crystal & symmetry & system & theory & remark & result & lab value \\
\hline
Li$_3$NbO$_4$ (lithium orthoniobate) & No. 139 & P = 1.5 GPa & PBEsol & doubtful & mean electronic relative permittivity 4.948; long-wavelength refractive index (mean over directions) 2.224 & - \\
CuNbO$_3$ & No. 12 & +2.4% (001) biaxial strain & PBEsol & doubtful & mean electronic relative permittivity 6.401; long-wavelength refractive index (mean over directions) 2.530 & - \\
BiNbO4 & C2/c & - & SG4 & - & mean electronic relative permittivity 6.759; long-wavelength refractive index (mean over directions) 2.600 & - \\
Rb$_2$CaMgF$_6$ & No. 225 & - & LDA & - & mean electronic relative permittivity 2.228; long-wavelength refractive index (mean over directions) 1.492; birefringence (extraordinary less ordinary index) 0.000 & - \\
LiTaS$_3$ & No. 161 & - & r2SCAN+D3(BJ)-ATM & doubtful & mean electronic relative permittivity 12.31; long-wavelength refractive index (mean over directions) 3.508 & - \\
NaBC & No. 194 & -1.5% (0001) biaxial strain & r²SCAN & doubtful & mean electronic relative permittivity 7.690; long-wavelength refractive index (mean over directions) 2.773 & - \\
NaAg3HfS4 & P-43m & - & AM05 & - & mean electronic relative permittivity 5.037; long-wavelength refractive index (mean over directions) 2.244; birefringence (extraordinary less ordinary index) 0.000 & - \\
KCdSbCl6 & P312 & - & r²SCAN & - & mean electronic relative permittivity 3.090; long-wavelength refractive index (mean over directions) 1.758; birefringence (extraordinary less ordinary index) -0.161 & - \\
rock salt silver(I) chloride & - & - & PBEsol & - & mean electronic relative permittivity 5.523; long-wavelength refractive index (mean over directions) 2.350; birefringence (extraordinary less ordinary index) 0.000 & electronic permittivity = 4 (NaCl type, infrared reflectivity oscillator fit), refractive index = 2.071 (at 589.3 nm) \\
CdIn$_2$Te$_2$Se$_2$ & No. 5 & - & r²SCAN & doubtful & mean electronic relative permittivity 7.453; long-wavelength refractive index (mean over directions) 2.730 & - \\
La$_2$InGaO$_6$ & No. 148 & - & LDA & - & mean electronic relative permittivity 5.011; long-wavelength refractive index (mean over directions) 2.239; birefringence (extraordinary less ordinary index) -0.100 & - \\
K$_2$SrSnS$_4$ & No. 121 & -1.5% (001) biaxial strain & HLE16 & - & mean electronic relative permittivity 3.678; long-wavelength refractive index (mean over directions) 1.918; birefringence (extraordinary less ordinary index) 0.101 & - \\
Na4Ag2SbBi & Amm2 & - & PBEsol & doubtful & mean electronic relative permittivity 15.48; long-wavelength refractive index (mean over directions) 3.934 & - \\
Cs$_2$KRbAu$_2$P$_2$ & No. 6 & - & PBEsol & doubtful & mean electronic relative permittivity 7.235; long-wavelength refractive index (mean over directions) 2.690 & - \\
Mg$_2$CdZn$_3$Se$_6$ & No. 156 & - & PBEsol & doubtful & mean electronic relative permittivity 6.410; long-wavelength refractive index (mean over directions) 2.532 & - \\
BaCu$_2$Te$_2$ & No. 164 & - & PBEsol & doubtful & mean electronic relative permittivity 12.68; long-wavelength refractive index (mean over directions) 3.561 & - \\